Simulation summary

L12 Mn3Ge (space group Pm-3m, No. 221); DFT (r2SCAN); E_hull 21 meV per atom; DOS at the Fermi level 0.54 per eV per atom; unrenormalized Sommerfeld coefficient γ_0 5.08 mJ/(mol K²); crystallographic density D_x 7.13 g cm⁻³ [experimental value: Mn3Ge (phase not stated): Sommerfeld coefficient 22.48 mJ/(mol K²) (single crystal, fit over 2-15 K, low-temperature specific heat)]
eta-AuSn4 (space group Ccce); DFT (r2SCAN); vibrational entropy S_vib at T = 50 K 57.5 J/(mol K); vibrational entropy S_vib at T = 100 K 124.0 J/(mol K); vibrational entropy S_vib at T = 200 K 204.5 J/(mol K); vibrational entropy S_vib at T = 298 K 253.5 J/(mol K); vibrational entropy S_vib at T = 600 K 340.0 J/(mol K); vibrational entropy S_vib at T = 1000 K 403.5 J/(mol K) [experimental value: AuSn4 (phase not stated): standard entropy 59.9 cal/(mol K) (298.15 K)]
MgZr5 (space group Cm); DFT (r2SCAN); E_hull 52 meV per atom; E_coh per atom 4.98 eV atom⁻¹; DOS at the Fermi level 0.97 per eV per atom; unrenormalized Sommerfeld coefficient γ_0 13.68 mJ/(mol K²); crystallographic density D_x 5.75 g cm⁻³
LaCu3Ru4O12 (space group Im-3); DFT (r2SCAN); E_hull 9 meV per atom; E_coh per atom 5.12 eV atom⁻¹; DOS at the Fermi level 0.36 per eV per atom; unrenormalized Sommerfeld coefficient γ_0 17.2 mJ/(mol K²); crystallographic density D_x 7.37 g cm⁻³ [experimental value: Sommerfeld coefficient 137.6 mJ/(mol K²) (at a low temperature, from the specific heat, on a polycrystal)]
ZnV2O6 (space group Pbcn, No. 60); DFT (r2SCAN); constant-volume heat capacity (Cv, 50 K) 17.1 J/(mol K); constant-volume heat capacity (Cv, 100 K) 58.5 J/(mol K); constant-volume heat capacity (Cv, 200 K) 126.0 J/(mol K); constant-volume heat capacity (Cv, 298 K) 162.9 J/(mol K); constant-volume heat capacity (Cv, 600 K) 204.3 J/(mol K); constant-volume heat capacity (Cv, 1000 K) 216.9 J/(mol K)
LaCo (space group Cmcm, No. 63); PBEsol+DMFT; Sommerfeld coefficient 19.750 mJ/(mol K²)
HoAu4 (space group I4/m, No. 87); DFT (r2SCAN) (remark: 4f levels left out); E_hull 0.0 meV per atom; DOS at the Fermi level 0.29 per eV per atom; unrenormalized Sommerfeld coefficient γ_0 3.40 mJ/(mol K²); crystallographic density D_x 16.76 g cm⁻³; ΔE_f with SOC -0.647 eV atom⁻¹
C4H6ClLiO6 (space group P-1, No. 2); r2SCAN+rVV10; vibrational entropy S_vib at T = 50 K 38 J/(mol K); vibrational entropy S_vib at T = 100 K 90 J/(mol K); vibrational entropy S_vib at T = 200 K 171 J/(mol K); vibrational entropy S_vib at T = 298 K 238 J/(mol K); vibrational entropy S_vib at T = 600 K 412 J/(mol K); vibrational entropy S_vib at T = 1000 K 583 J/(mol K)
CuFeAlO4 (space group P4122, No. 91); r2SCAN+U; vibrational entropy S_vib at T = 50 K 7.0 J/(mol K); vibrational entropy S_vib at T = 100 K 25.2 J/(mol K); vibrational entropy S_vib at T = 200 K 72.8 J/(mol K); vibrational entropy S_vib at T = 298 K 119.0 J/(mol K); vibrational entropy S_vib at T = 600 K 222.6 J/(mol K); vibrational entropy S_vib at T = 1000 K 307.3 J/(mol K)
VAs2 (space group C2/m); DFT (r2SCAN); lowest ω_opt(Γ) (< 0 if imaginary) 132.6 cm-1; directionally averaged linear coefficient of thermal expansion (CTE) at 300 K 8.837 10⁻⁶/K; thermodynamic Grüneisen parameter γ_th at 300 K 1.454; constant-pressure heat capacity at 300 K 68.88 J/(mol K); third-law entropy at 298.15 K 80.34 J/(mol K)
TiSnSeTe3 (space group P3m1, No. 156); PBEsol+DMFT; Sommerfeld coefficient 9.372 mJ/(mol K²)
Ba2NiNbO6 (space group Fm-3m, No. 225); r2SCAN+U; E_hull 66 meV per atom; DOS at the Fermi level 0.15 per eV per atom; unrenormalized Sommerfeld coefficient γ_0 3.6 mJ/(mol K²); crystallographic density D_x 6.63 g cm⁻³
Fe3PbSn2 (space group P6/mmm); PBEsol+DMFT (remark: not the ground state); Sommerfeld coefficient 225.78 mJ/(mol K²)
La6Rh4Ag (space group Cmcm); DFT (r2SCAN); E_hull 39 meV per atom; E_coh per atom 5.02 eV atom⁻¹; DOS at the Fermi level 0.56 per eV per atom; unrenormalized Sommerfeld coefficient γ_0 14.5 mJ/(mol K²); crystallographic density D_x 7.32 g cm⁻³
beta-Bi2O3; DFT (r2SCAN); constant-volume heat capacity (Cv, 50 K) 34.5 J/(mol K); constant-volume heat capacity (Cv, 100 K) 62.5 J/(mol K); constant-volume heat capacity (Cv, 200 K) 92.5 J/(mol K); constant-volume heat capacity (Cv, 298 K) 106.0 J/(mol K); constant-volume heat capacity (Cv, 600 K) 119.0 J/(mol K); constant-volume heat capacity (Cv, 1000 K) 122.5 J/(mol K) [experimental value: Bi2O3 (monoclinic, P21/c): heat capacity 113.5 J/(mol K) (298 K)]
SrOs2O8 (space group C2/m, No. 12); r2SCAN+rVV10; E_hull 89 meV per atom; E_coh per atom 5.25 eV atom⁻¹; DOS at the Fermi level 0.47 per eV per atom; unrenormalized Sommerfeld coefficient γ_0 12.1 mJ/(mol K²); crystallographic density D_x 5.61 g cm⁻³; ΔE_f with SOC -1.440 eV atom⁻¹
a-Y32.4Al7.6O60; r2SCAN+rVV10 (remark: a learned potential made the glass); phonon contribution to the entropy at 300 K 2.43 k_B per atom; ZPE 64.5 meV per atom
HfNi3Ga2 (space group P63/mmc, No. 194); DFT (r2SCAN); E_hull 9 meV per atom; E_coh per atom 4.87 eV atom⁻¹; DOS at the Fermi level 0.64 per eV per atom; unrenormalized Sommerfeld coefficient γ_0 9.06 mJ/(mol K²); crystallographic density D_x 10.23 g cm⁻³; ΔE_f with SOC -0.533 eV atom⁻¹
AlGeO3 (space group P-31m, No. 162); DFT (r2SCAN); constant-volume heat capacity (Cv, 50 K) 5.5 J/(mol K); constant-volume heat capacity (Cv, 100 K) 23.0 J/(mol K); constant-volume heat capacity (Cv, 200 K) 59.5 J/(mol K); constant-volume heat capacity (Cv, 298 K) 84.0 J/(mol K); constant-volume heat capacity (Cv, 600 K) 111.5 J/(mol K); constant-volume heat capacity (Cv, 1000 K) 119.5 J/(mol K)
Co4NiAg3 (space group Cmmm, No. 65); PBEsol+DMFT; Sommerfeld coefficient 266.40 mJ/(mol K²)
Pt9AgZn2 (space group P4/mmm, No. 123); DFT (r2SCAN); E_hull 23 meV per atom; E_coh per atom 4.99 eV atom⁻¹; DOS at the Fermi level 0.80 per eV per atom; unrenormalized Sommerfeld coefficient γ_0 22.6 mJ/(mol K²); crystallographic density D_x 18.32 g cm⁻³; ΔE_f with SOC -0.222 eV atom⁻¹
B2 CoHf (space group Pm-3m); PBEsol+DMFT; Sommerfeld coefficient 8.748 mJ/(mol K²)
Mg3NbIr4 (space group P4/mmm, No. 123); DFT (r2SCAN); E_hull 0.0 meV per atom; E_coh per atom 5.57 eV atom⁻¹; DOS at the Fermi level 0.24 per eV per atom; unrenormalized Sommerfeld coefficient γ_0 4.48 mJ/(mol K²); crystallographic density D_x 12.92 g cm⁻³; ΔE_f with SOC -0.546 eV atom⁻¹
Sr4GaBi (space group C2/c, No. 15); DFT (r2SCAN); E_hull 51 meV per atom; E_coh per atom 2.66 eV atom⁻¹; DOS at the Fermi level 0.20 per eV per atom; unrenormalized Sommerfeld coefficient γ_0 2.88 mJ/(mol K²); crystallographic density D_x 4.32 g cm⁻³; ΔE_f with SOC -0.596 eV atom⁻¹